DFT results

| compound | space group | case | functional | remark | result | experimental value |
|---|---|---|---|---|---|---|
| La$_{2}$AuZn$_{3}$ | Fmmm | (111) slab | DFT (r2SCAN) | on (111), N next to La, H to La and Zn | activation barrier E$_{a}$ for NH$_{3}$(ads) dissociation calculated with the r2SCAN functional 0.88 eV; energy barrier for dissociating gaseous NH$_{3}$ on the surface (r²SCAN) 0.09 eV; NH$_{3}$ dissociated-state energy with the fragments next to each other (r2SCAN meta-GGA) -1.20 eV; energy of the NH$_{3}$ dissociation transition state with the r2SCAN functional 0.091 eV | - |
| WTeS on MgPSe3 | - | - | r²SCAN+rVV10 | - | interlayer binding energy 14.91 meV/Å²; interlayer separation 3.51 Å; interfacial dipole step ΔV 0.08 eV | - |
| ZnV$_{2}$O$_{4}$ | P1 | - | hybrid DFT (HSE06) | - | highest V on-site moment magnitude within atom-centered spheres 1.53 μ_B | ZnV2O4 (Fd-3m): ordered moment 0.65 μB (for V, in the slightly tetragonal phase below 51 K, at 1.8 K, by neutron diffraction, on a powder) |
| BaCu$_{2}$SnSe$_{4}$ | Ama2 | - | r²SCAN+rVV10 | - | mean onsite force constant of the barium atoms 63 N/m; mean onsite force constant of the copper atoms 56 N/m; mean onsite force constant of the tin atoms 183 N/m; mean onsite force constant of the selenium atoms 109 N/m | - |
| VCo3 | Pm-3m | - | DFT (r2SCAN) | - | mean onsite force constant of the vanadium atoms 131 N/m; mean onsite force constant of the cobalt atoms 155 N/m | - |
| SnSi$_{4}$C$_{5}$ | Imm2 | - | DFT-LDA | - | conduction-band effective mass 0.30 mₑ | - |
| BaBi$_{2}$O$_{5}$ | Cmcm | - | DFT (r2SCAN) | - | bulk modulus B$_{0}$ 99 GPa | - |
| cubic MgO$_{2}$ | - | - | Boltzmann equation in r²SCAN | - | Wigner coherence term as a fraction of the total lattice thermal conductivity at 300 K (r2SCAN, Boltzmann transport) 2.30 %; κ$_{L}$,max/κ$_{L}$,min at 300 K (r2SCAN, BTE) 1.00; κ$_{lat}$ along the lowest-conductivity axis (T = 300 K, BTE, r²SCAN) 39.42 W/mK; mean phonon Γ/ω at 300 K (r2SCAN BTE) 0.77 %; average lattice thermal conductivity at 300 K (r2SCAN) 39.4 W/mK | - |
| CrIr | P-6m2 | - | DFT (r2SCAN) | - | E$_{form}$ -0.14 eV per atom | - |
| Ba3Au4Ga4 | Immm | - | DFT (r2SCAN) | - | bulk modulus B$_{0}$ 55 GPa | - |
| Zn2PN3 | Cmc21 | - | r²SCAN+rVV10 | - | atomic volume 10.4 Å3/atom | - |
| Zn3MnS4 | Pmn21 | - | DFT (r2SCAN) | - | E$_{form}$ -0.94 eV per atom | - |
| Mg$_{2}$MnTa$_{2}$O$_{8}$ | C2/c | - | r²SCAN+U | - | stiffness coefficient c$_{11}$ 227 GPa; stiffness coefficient c$_{12}$ 99.4 GPa; stiffness coefficient c$_{13}$ 97.6 GPa; stiffness coefficient c$_{22}$ 237 GPa; stiffness coefficient c$_{23}$ 103 GPa; stiffness coefficient c$_{33}$ 271 GPa | - |
| La$_{3}$Ru$_{2}$Ga$_{7}$ | Cmmm | - | DFT (r2SCAN) | - | Bader partial charge averaged over La sites 1.30 e; Bader partial charge averaged over Ru sites -1.02 e; Bader partial charge averaged over Ga sites -0.27 e | - |
| Sr3Al2As4 | C2/c | La on Sr's site, site 4e at 0 0.1 0.25, in the growth that favours it most | r²SCAN+rVV10 with HSE06 band edges | - | energy of defect formation with the Fermi level at the gap centre 0.46 eV | - |
| Ba$_{2}$TiIrO$_{6}$ | Fm-3m | (111) slab, outermost layer a half-occupied layer of Ir, subsurface BaO$_{3}$ | DFT (r2SCAN) | - | shift of the outer Ir atoms toward the vacuum, relative to the slab midplane -0.54 Å | - |
| amorphous Sb22Si19Ge12Se47 | - | - | DFT (r2SCAN) | a learned potential made the glass | static dielectric constant ε$_{0}$ 13.6 | - |
| C$_{14}$H$_{20}$N$_{6}$O$_{8}$S$_{2}$Zn | P-1 | - | r²SCAN+rVV10 | - | electron DOS mass m$_{de}$ 7.7 mₑ; N$_{C}$ (300 K) 5.4e+20 per cm³; CB1–CB2 separation 0.00 eV; m$_{h}$* 6.5 mₑ; m*$_{DOS}$,h 6.3 mₑ; effective density of states in the valence band at 300 K 4e+20 per cm³ | - |
| Pd$_{2}$Cu$_{5}$Au$_{2}$ | C2/m | - | DFT (r2SCAN) | - | density of states at the Fermi energy 0.29 per eV per atom | - |
| BaCuSeF | P4/nmm | - | r²SCAN + spin-orbit coupling | - | electrical conductivity per relaxation time σ/τ of the undoped material at 900 K 0.00023 ×10¹⁸ per Ω m s | - |
| Ba$_{2}$AgO$_{2}$Br | R-3m | - | r²SCAN+rVV10 | - | conduction-band effective mass 1.10 mₑ | - |
| Sc$_{3}$InCN | P-3m1 | - | DFT (r2SCAN) | - | plasma frequency 3.39 eV; v$_{F}$,rms 3.92 ×10⁵ m/s; ρ·λ 20.5 ×10⁻¹⁶ Ω m²; lowest plasma frequency ω$_{p}$ 0.49 eV; highest plasma frequency ω$_{p}$ in any direction 4.13 eV; best-axis ρλ 13.9 ×10⁻¹⁶ Ω m² | - |
| LiCdRuF$_{6}$ | P-31c | - | DFT (r2SCAN) | - | effective density of states in the valence band at 300 K 1.3e+21 per cm³; ΔE to next VB (same spin) 0.00 eV; splitting between the highest spin-up and highest spin-down valence states 0.40 eV | - |
| TaZr$_{2}$ | Cmmm | - | r²SCAN+D3(BJ) | - | E$_{form}$ 0.20 eV per atom | - |
| chalcopyrite MgSiP$_{2}$ | - | - | r²SCAN shifted to the HSE06 gap | - | computed absorption onset energy minus bandgap 0.84 eV; direct-transition absorption onset at α = 10 × 10⁴ cm⁻¹ 3.49 eV; direct absorption coefficient at 589 nm 0.00 per μm; ideal PCE at 0.5 μm absorber thickness (direct transitions only) 4.8 % | - |
| Sc$_{13}$Ni$_{6}$In | R-3m | - | DFT (r2SCAN) | - | ħω_p (intraband, unscreened) 1.52 eV; minimum principal-axis bare plasma energy ħω_p,min 1.16 eV; lowest volume plasmon energy E$_{p}$ 13.09 eV; plasmonic quality factor −ε$_{1}$/ε$_{2}$ at 633 nm 0.06; solar absorptance α$_{s}$ (opaque) 44 %; T$_{lum}$ (film thickness 10 nm) 25 % | - |
| DyPdBi | F-43m | Bi vacancy, in the growth that favours it most | r²SCAN with HSE06 band edges | - | formation energy in the +2 charge state with the Fermi level at the valence band maximum 3.67 eV; formation energy in the +1 charge state with the Fermi level at the valence band maximum 2.99 eV; formation energy in the 0 charge state with the Fermi level at the valence band maximum 3.12 eV | - |
| BaSb2Xe5F22 | Fmmm | - | DFT (r2SCAN) | - | convex hull distance ΔE$_{hull}$ 0.0 meV/atom; cohesive energy 2.65 eV per atom; density ρ 4.17 g cm⁻³; SOC-corrected formation energy -1.771 eV per atom | - |
| ZnHfO$_{3}$ | R-3c | - | Meep, on r²SCAN with the gap of HSE06 | - | wire-grid extinction ratio (ER) at λ = 193 nm 6.3 dB; wire-grid polarizer transmittance at 193 nm 56 % | - |
| HfCrP | - | film, in (001) orientation,, roughly 8 Å in thickness, outermost Hf sites occupied by Zr | DFT (PBEsol) | - | density of states N(E) averaged over approximately E$_{F}$ ± 0.2 eV 0.821 states/eV per atom | - |
| MgGa2SnN4 | Pmm2 | -3.6% uniaxial strain along [010] | hybrid DFT (HSE06) | - | computed direct gap E$_{g}$,dir 1.815 eV; total energy per atom referenced to zero strain 12.08 meV/atom; tension-positive uniaxial stress -8.661 GPa | - |
| C$_{3}$H$_{12}$GaP | P2$_{1}$/m | - | r²SCAN+rVV10 | - | closest C–H contact distance 1.09 Å; closest Ga–H contact distance 1.57 Å; closest C–P contact distance 1.81 Å | - |